DFT results

4H-lead iodide in #186, at a temperature of 300 K by r2SCAN+rVV10 → median free path (heat carriers) 12 nm, median speed (heat carriers) 1.0 km/s, median lifetime (heat carriers) 11 ps
Sr2Cu2Sn3 in #63 by r2SCAN meta-GGA → absorption of a small sphere in water (400 to 700 nm) 15 μm²/μm³, absorption of a small sphere in water (700 to 1350 nm) 7.1 μm²/μm³
Ba4CoNbO8 in #65 by r2SCAN+U → elastic constant (C44) 40.2 GPa, elastic constant (C55) 51.9 GPa, elastic constant (C66) 39.8 GPa
double perovskite Sr2ZnMoO6 in #87, strontium vacancy by HSE06 hybrid DFT (remark: further charges may be stable) → transition level below conduction band (+4/+3) 3.27 eV, transition level above valence band (+3/+2) 0.81 eV, transition level below conduction band (+3/+2) 2.83 eV, transition level above valence band (+2/-2) 1.14 eV, transition level below conduction band (+2/-2) 2.50 eV
Ga4SnO8 in #12 by r2SCAN meta-GGA → electron density of states mass 0.28 m_e, effective density of conduction states at 300 K 3.7e+18 per cm³, distance to the next conduction band 2.87 eV, hole mass 4.6 m_e, hole density of states mass 7.2 m_e, effective density of valence states at 300 K 4.9e+20 per cm³
Fe3Co4Si in #141 by DFT (PBEsol) → calculated band gap 0.00 eV
MgZrPdZn in #216 by PET-OMat-S (machine-learned potential) (remark: without LO-TO splitting) → highest zone-center phonon 250 cm⁻¹
Na3AgMgTeO6 in C2 by r2SCAN meta-GGA → density 4.96 g/cm³, energy above competing phases 19 meV/atom, cohesive energy 3.95 eV/atom
Fe4Pd5Cu in #123 by r2SCAN meta-GGA → permittivity at 633 nm (ε1) -6.5, permittivity at 633 nm (ε2) 23
Y6WS12 in R-3 by GLLB-SC → electron effective mass 0.97 electron masses
RbEuS2 in #166 by r2SCAN+rVV10 → field gradient Vzz (Rb) -5.65 ×10²¹ V/m², field gradient's asymmetry (Rb) 0.00, quadrupole coupling size (Rb) 18.2 MHz, highest NQR line (Rb) 9.11 MHz, field gradient Vzz (S) 1.53 ×10²¹ V/m², field gradient's asymmetry (S) 0.00
C8H6N2O3 in #14 by r2SCAN+rVV10 → energy above hull 302 meV/atom, cohesive energy 5.18 eV/atom, density 1.72 g/cm³
Sr2Pd5P2 in #123, neutral phosphorus vacancy, 36-atom supercell by r2SCAN meta-GGA → density of states within about 0.4 eV of the Fermi level 0.347 states/eV per atom
α-molybdenum trioxide by GW (G0W0 from r2SCAN) → calculated least direct gap 4.61 eV, quasiparticle weight at valence top 0.73, quasiparticle weight at conduction bottom 0.77, calculated band gap with spin-orbit coupling 3.64 eV, calculated least direct gap with spin-orbit coupling 4.61 eV; vs observed: band gap 3.2 eV (orthorhombic alpha-MoO3); MoO3 (orthorhombic alpha-MoO3, Pnma): smallest direct gap 3.2 eV (nanostructure, diffuse reflectance spectroscopy)
ScSeS in C2/m by HSE06 + spin-orbit coupling → undoped conductivity over relaxation time (600 K) 0.0012 ×10¹⁸ per Ω m s, undoped conductivity over relaxation time (900 K) 0.046 ×10¹⁸ per Ω m s
VCo3B2 in #191 by DFT (PBEsol) → volume 9.2 Å³ per atom
Rb2Pd3HfS6 in #69 by r2SCAN meta-GGA → electron mass (along a) 0.70 m_e, electron mass (along c) 0.77 m_e, electron mass (along b) 1.6 m_e
AgPb2Cl6 in #136 by r2SCAN+rVV10 → absorption of a small sphere in water (400 to 700 nm) 4.2 μm²/μm³, absorption of a small sphere in water (700 to 1350 nm) 12 μm²/μm³
AuSnAs in #5, electrons by HSE06 + spin-orbit coupling → Seebeck coefficient at 600 K (doping 1e+18 per cm³) -78 μV/K, Seebeck coefficient at 600 K (doping 1e+19 per cm³) -247 μV/K, Seebeck coefficient at 600 K (doping 1e+20 per cm³) -205 μV/K, Seebeck coefficient at 600 K (doping 1e+21 per cm³) -77 μV/K
CaZn3O4 in Cm by r2SCAN meta-GGA → largest longitudinal e 1.24 C/m², largest longitudinal d 26.0 pC/N, largest shear d 52.2 pC/N, size of hydrostatic d 1.3 pC/N, largest longitudinal g 206 mV m/N, largest thickness coupling k2 10.7 %
Gd3AgSnS7 in P63, 155Gd Mössbauer spectrum by r2SCAN meta-GGA → isomer shift against a source in SmPd3 (Gd) 0.58 mm/s, quadrupole coupling (Gd) -4.04 mm/s, field gradient Vzz (Gd) -9.17 ×10²¹ V/m², field gradient's asymmetry (Gd) 0.22
interface between Rh (001) and CuAl2-structured Ni2B (101) by r2SCAN+rVV10 → work of separation 4.63 J/m², work of adhesion (at most twice the metal's surface energy) 4.63 J/m², contact angle 60 degrees, spacing 1.61 Å
CaY5Te6 in C2/m by r2SCAN+rVV10 → mean Bader basin volume (Ca) 14.1 Å³, mean Bader basin volume (Y) 17.4 Å³, mean Bader basin volume (Te) 41.6 Å³
Ca3LaB24 in #65 by r2SCAN meta-GGA (remark: metallic, and in good metals electrons carry most of the heat) → bulk over shear modulus 1.55, longitudinal sound speed 9.97 km/s, transverse sound speed 5.87 km/s, mean sound speed 6.50 km/s, Debye temperature 895 K, minimum lattice thermal conductivity 2.6 W/(m K)
La2AgAu3Si4 in #115 by r2SCAN meta-GGA → resistivity times mean free path along worst axis 37.2 ×10⁻¹⁶ Ω m²
HfCoGa2 in #107 by r2SCAN meta-GGA → formation energy -0.48 eV per atom
Sr4Cu2O7 in #14 by r2SCAN meta-GGA → mean Bader basin volume (Sr) 16.3 Å³, mean Bader basin volume (Cu) 9.4 Å³, mean Bader basin volume (O) 13.7 Å³
YGaAl2N4 in #12 by TASK → hole mass (harmonic mean over directions) 0.524 m_e
SrGe5Br12 in #12 by r2SCAN+rVV10 → nearest neighbours (Ge–Br) 2.81 Å, nearest neighbours (Sr–Br) 3.01 Å
MgVF4 in Cmmm, at 300 K by r2SCAN+U → lattice thermal conductivity (a) 14 W/(m K), lattice thermal conductivity (b) 13 W/(m K), lattice thermal conductivity (c) 22 W/(m K)
AgSbSn in #38 by r2SCAN+SOC → volume 24.4 Å³ per atom
W2RhAl in #139 by vdW-DF-cx → volume 14.7 Å³ per atom